DFT results

crystal; space group; system; functional; remark; result; experiment
K2Ge3Te5; C2/m, monoclinic; -; r²SCAN shifted to the HSE06 gap+SOC; -; "589 nm absorption coefficient due to k-conserving transitions 21 per μm; photovoltaic efficiency limit of a 0.5 μm film from direct optical transitions 4.2 %"; -
Ti6WAl3; P21/m; -; r²SCAN; -; "shortest Ti–W bond length 2.65 Å; shortest Ti–Al bond length 2.70 Å; first-neighbor distance r(Ti–Ti) 2.80 Å"; -
CaYPd4Sn2; P-6m2, hexagonal; -; r²SCAN; -; incompressibility 90 GPa; -
LaMgPtZn2; Imm2; -; r²SCAN; -; "plasma frequency 5.16 eV; r.m.s. Fermi speed 6.11 ×10⁵ m/s; product of electrical resistivity ρ and carrier mean free path λ 11.6 ×10⁻¹⁶ Ω m²; ωp,min 4.68 eV; ħω_p (max) 5.39 eV; ρ0λ along the best axis 10.3 ×10⁻¹⁶ Ω m²"; -
PbZr0.25Ge0.75O3/AgSbO3 heterostructure on a (001) SrTiO3 substrate; -; -; a dielectric-dependent hybrid+SOC; -; "valence band offset Ev(PbZr0.25Ge0.75O3) − Ev(AgSbO3) 0.0518 eV; theoretical Eg(PbZr0.25Ge0.75O3) 3.25 eV; theoretical Eg(AgSbO3) 0.999 eV"; -
LiCuBe4; F-43m; -; r²SCAN; -; ΔEf -0.07 eV/atom; -
Cu2ZrS3; C2/m, monoclinic; -; r²SCAN; -; "electron DOS effective mass 1.0 m₀; effective density of states in the conduction band at room temperature 2.7e+19 cm^-3; energy of the next conduction band above the lowest one 0.63 eV; effective mass of holes 1.5 m₀; mh* (DOS) 3.4 m₀; effective density of states in the valence band at room temperature 1.6e+20 cm^-3"; -
Nb2TaVGe2; Immm; on the lattice of Zr2TaVGe2; r²SCAN+SOC; -; DOS within ~0.2 eV of EF 0.635 states/eV per atom; -
CsNiO2; C2/c, monoclinic; -; r²SCAN+U; -; "shortest Ni–O bond length 1.78 Å; shortest Cs–O bond length 2.96 Å"; -
monoclinic Li3VF6; -; -; HSE; -; theoretical band gap 3.64 eV; -
CsAl(NH2)4(101) surface; P4/n, tetragonal; top layer H (out of 3 H), then 2 H (out of NH2), N, N (out of NH2), 2 H (out of 3 H) and H, from the bulk band edges; r²SCAN+rVV10; -; valence band maximum below the vacuum level 4.58 eV; -
Mn3FeTe4; P-3m1; double counting: fixed, bands: r2scan, kelvin: 600, wavelength: 5000; r²SCAN+DMFT at 600 K with no U on the anions and a fixed double counting; -; "PM-phase bandgap Eg in the DMFT calculation of optical spectra 0.0 eV; DMFT reflectance at 5000 nm 74 %; absorption coefficient at a wavelength of 5000 nm from dynamical mean-field theory 16.4 per μm; DMFT optical spectral weight below 0.5 eV relative to band theory 59 %; DMFT solar absorptance of a flat surface 54 %; visible light transmittance of a 10 nm metal film (DMFT) 42 %"; -
Fe12Mn3Ni; Pm-3m, cubic; -; PET-OMat-S (machine-learned potential); -; "shear modulus (VRH average) 75.95 GPa; Hill Young's modulus EH 197.3 GPa; elastic modulus C11 225.8 GPa; elastic modulus C12 132.7 GPa; elastic modulus C44 105.4 GPa; polycrystalline Poisson's ratio ν (Hill average) 0.299"; -
AuAgCuIn3; C2/m, monoclinic; -; r²SCAN; -; "unit-cell edge length a 9.246 Å; lattice parameter b 5.607 Å; unit-cell parameter c 9.323 Å"; -
ZrTiSe4; P2/m; -; rev-vdW-DF2; -; ΔEf -1.24 eV/atom; -
Th3Pt4; R-3; -; r²SCAN; -; "color coordinate L* 74; a* value 2; colour coordinate b* 3; chroma C* 4"; -
SbTeI; C2/m; -; PBE0; -; "unit-cell edge length a 14.693 Å; lattice parameter b 4.270 Å; unit-cell parameter c 9.683 Å; lattice angle β 130.99 deg"; a = 13.698, b = 4.229, c = 9.191 Å (monoclinic, single crystal, single-crystal XRD, on the paper's own axes)
RhIr3Si4; Pm, monoclinic; -; r²SCAN; -; "μ_0M_s 0.012 T; spin polarisation at the Fermi level 11 %"; -
TiMoZn4; F-43m, cubic; -; r²SCAN; -; "color coordinate L* 80; a* value 1; colour coordinate b* 0.00; chroma C* 1"; -
LaCuZn; P-62m, hexagonal; -; r²SCAN; -; "electric field gradient (EFG) Vzz at lanthanum nuclei 9.24 ×10²¹ V/m²; quadrupole asymmetry parameter for lanthanum 0.13; La quadrupolar coupling magnitude 46.0 MHz; highest nuclear quadrupole resonance frequency of lanthanum 9.85 MHz; electric field gradient (EFG) Vzz at zinc nuclei 1.11 ×10²¹ V/m²; quadrupole asymmetry parameter for zinc 0.25"; -
Ba3LaRu2O9(0001) surface; P63/mmc, hexagonal; top layer a half-occupied layer of La, then 3 O; r²SCAN; -; sphere-integrated magnetisation of the outermost ruthenium atoms 1.19 μ_B; -
ordered Mg0.25Hg0.5Cd0.25Se; I-42m, tetragonal; -; r²SCAN+rVV10 and r²SCAN; -; "C11 63.6 GPa; C12 48.3 GPa; C13 47.5 GPa; C33 61.1 GPa; C44 20.6 GPa; C66 21.3 GPa"; -
A15 V3Au; -; -; r²SCAN; -; d ln M/d ln V 3.14; -
Al2Se5; C2/m, monoclinic; -1% [010] uniaxial strain; HSE06+D3(BJ); -; V/N 23.1 Å3/atom; -
Ag3Zn; P63/mmc, hexagonal; -; r²SCAN+SOC; -; theoretical band gap 0.00 eV; -
BaV2O5(SeO3); Pnma, orthorhombic; at the r²SCAN equilibrium geometry; r²SCAN with independent particles and HSE06's gap, where absorption reaches 1 per μm; by direct transitions alone, 0.13 eV above the indirect gap; theoretical opt. band gap 3.38 eV; band gap 2.13 eV (powder, UV-vis diffuse reflectance)
Na2AuAs; Cmcm, orthorhombic; -; r²SCAN+SOC; The undoped crystal's own electrons and holes change the coefficient by 10 μV/K or more up to 10¹⁹ per cm³ at 600 K and up to 10¹⁹ at 900 K, and the second set's often at heavier doping and lower temperature too. Those values, of which some even have their sign reversed, hang on the gap, and on giving electrons and holes the same relaxation time. r2SCAN usually makes a gap too narrow. HSE06 gives these bands a gap of 0.69 eV; "a-axis Seebeck coefficient αa (undoped, T = 300 K) -641 μV/K; a-axis Seebeck coefficient αa (undoped, T = 600 K) -352 μV/K; a-axis Seebeck coefficient αa (undoped, T = 900 K) -247 μV/K; b-axis Seebeck coefficient αb (undoped, T = 300 K) -223 μV/K; b-axis Seebeck coefficient αb (undoped, T = 600 K) -163 μV/K; b-axis Seebeck coefficient αb (undoped, T = 900 K) -138 μV/K"; -
ordered CdSn0.5Ge0.5P2; I-4, tetragonal; antimony-on-tin substitution; r²SCAN with HSE06 band edges; -; "donor level (0/+) above Ev 1.26 eV; donor ionization energy (0/+) 0.13 eV"; -
Sc3As2; R-3m, rhombohedral; -; GGA-PBEsol; -; lowest zone-center optical phonon frequency (negative if imaginary) 100.4 cm-1; -
Li2S·5H2O; Cmcm, orthorhombic; -; r²SCAN+rVV10; -; "electron mass parallel to the a-axis 0.41 m₀; electron effective mass along the c axis 0.45 m₀; effective electron mass in the b direction 0.58 m₀"; -
Ni2AuSn2; P3m1, trigonal; -; HSE; -; lowest zone-center optical phonon frequency (negative if imaginary) 66.52 cm-1; -
Ca4LaO(BO3)3; Cm, monoclinic; lithium-on-calcium substitution, 4b site (0.13, 0.32, 0.34); DD-RSH-CAM; further charges may be stable; "acceptor ionization energy (−/0) 2.19 eV; acceptor level (−/0) below Ec 5.86 eV"; -